We ran r2SCAN meta-GGA on GaMg in C2/m, #12 and found that its computed band gap E_g is 0.00 eV. We ran HSE06+D3(BJ) on SiP in C2/m, #12 (uniaxial [010] strain of -1.5%) and found that its computed band gap E_g is 1.18 eV. As measured, unstrained SiP (Cmc21) has a band gap of 1.71 eV.